{"compound": "CaGa2SiN4", "space_group": "#121", "system": "(100) surface, 7.4 Å thick", "method": "TASK", "calculated minimum direct band gap [eV]": 1.207}
{"compound": "BeCN2", "space_group": "#119", "method": "HSE06 hybrid DFT", "calculated minimum direct band gap [eV]": 5.502}
{"compound": "SnSi11", "space_group": "#25", "method": "HSE06 hybrid DFT", "calculated minimum direct band gap [eV]": 0.882}
{"compound": "CSe2", "space_group": "#64", "system": "pressurized to 3 GPa", "method": "HLE16", "calculated minimum direct band gap [eV]": 2.078}
{"compound": "C9H5N", "space_group": "#2", "method": "DFT-LDA", "calculated minimum direct band gap [eV]": 2.895}
{"compound": "ordered AuBSTe0.5Se0.5", "space_group": "#5", "method": "HSE06 hybrid DFT", "calculated minimum direct band gap [eV]": 1.317}
{"compound": "ScTi2TaO8", "space_group": "I-4m2", "method": "DD-r2SCANH", "calculated minimum direct band gap [eV]": 4.932}
{"compound": "Ba2Nb2O7", "space_group": "C2/m", "system": "+3% uniaxial strain along [010]", "method": "optB86b-vdW", "calculated minimum direct band gap [eV]": 4.301}
{"compound": "Sr3Ga2O6", "space_group": "#139", "method": "revTPSS", "calculated minimum direct band gap [eV]": 2.062}
{"compound": "LuOBr", "system": "2D form, 2L, parallel, top-layer Br over bottom-layer O", "method": "HSE06+D3", "calculated minimum direct band gap [eV]": 5.227, "bilayer E_bind per unit area [J/m^2]": 0.183}
{"compound": "InGa4AlNP5", "space_group": "#8", "method": "LC-ωPBE+SOC", "calculated minimum direct band gap [eV]": 5.481}
{"compound": "ordered PbZnS1.5Te0.5", "space_group": "#160", "method": "HSE06 hybrid DFT", "calculated minimum direct band gap [eV]": 1.398, "hole conductivity effective mass (directional harmonic mean) [m_0]": 0.382}
{"compound": "RhSnTe", "space_group": "#14", "system": "pressurized to 1.5 GPa", "method": "HSE06 hybrid DFT", "calculated minimum direct band gap [eV]": 0.701}
{"compound": "LiIn2SbTe2", "space_group": "#119", "system": "+1.5% isotropic strain within the (110) plane", "method": "r2SCAN meta-GGA", "calculated minimum direct band gap [eV]": 0.707}
{"compound": "BaPtO3", "space_group": "#63", "system": "at the lattice parameters of SrPtO3", "method": "HSE06 hybrid DFT", "calculated minimum direct band gap [eV]": 2.556}
{"compound": "CO2", "space_group": "#167", "method": "RS-DDH", "calculated minimum direct band gap [eV]": 11.77}
{"compound": "NiAs-type BaO", "space_group": "P63/mmc", "system": "-1.6% biaxial strain in the (11-20) plane", "method": "DFT (PBEsol)", "calculated minimum direct band gap [eV]": 2.397, "experiment": "unstrained BaO (NaCl type, Fm-3m): smallest direct gap 3.98 eV (single crystal, 2 K, direct gap at X point)"}
{"compound": "Ca2ZnNAs", "space_group": "#11", "system": "(010) surface, 3.8 Å thick", "method": "DFT (PBEsol)", "calculated minimum direct band gap [eV]": 0.580}
{"compound": "YNaSTe", "space_group": "#160", "method": "N12-SX", "calculated minimum direct band gap [eV]": 2.869}
{"compound": "CaTiO3", "space_group": "#99", "method": "DFT (PBEsol)", "calculated minimum direct band gap [eV]": 2.893, "experiment": "CaTiO3 (orthorhombic perovskite, Pnma): smallest direct gap 3.5 eV (Gamma-Gamma, approximate)"}
{"compound": "In3BN3P", "space_group": "#156", "system": "+1% isotropic strain within the (11-20) plane", "method": "HISS", "calculated minimum direct band gap [eV]": 0.544, "E_strained − E_unstrained [meV per atom]": 2.992, "average in-plane stress (σ_xx + σ_yy)/2 (tensile > 0) [GPa]": 3.272}
{"compound": "CuCNSe", "space_group": "#186", "method": "HSE06 hybrid DFT", "calculated minimum direct band gap [eV]": 3.142, "median optical transition energy [eV]": 6.686}
{"compound": "Ca6HfS8", "space_group": "#225", "system": "uniaxial strain ∥ [111]: +3%, transverse dimensions constant", "method": "SOGGA11-X", "calculated minimum direct band gap [eV]": 5.116}
{"compound": "perovskite KTaO3", "method": "ωB97X", "calculated minimum direct band gap [eV]": 9.104, "experiment": "smallest direct gap 4.35 eV (single crystal, spectroscopic ellipsometry)"}
{"compound": "ordered Hg0.5Zn0.5S", "space_group": "#156", "method": "r2SCAN meta-GGA", "calculated minimum direct band gap [eV]": 0.747}
{"compound": "CdS", "space_group": "Cmcm", "method": "HSE06 hybrid DFT", "calculated minimum direct band gap [eV]": 2.025, "experiment": "CdS (hexagonal, P63mc): band gap 2.42 eV"}
{"compound": "ordered In0.8Ga0.2P0.8As0.2", "space_group": "#119", "system": "pressurized to 1 GPa", "method": "HISS", "calculated minimum direct band gap [eV]": 1.800}
{"compound": "HfPb2GeO8", "space_group": "#35", "system": "at the lattice parameters of HfSn2GeO8", "method": "optPBE-vdW", "calculated minimum direct band gap [eV]": 0.659}
{"compound": "Rb2TeCl4I2", "space_group": "I4/m", "method": "B3LYP", "calculated minimum direct band gap [eV]": 3.240}
{"compound": "CsCdAs", "space_group": "#12", "method": "ωB97X", "calculated minimum direct band gap [eV]": 4.769}
{"compound": "YNbS4", "space_group": "#88", "method": "HSE06 hybrid DFT", "calculated minimum direct band gap [eV]": 1.733}
{"compound": "Ba2AuP", "space_group": "#166", "method": "HSE06 hybrid DFT", "calculated minimum direct band gap [eV]": 1.300}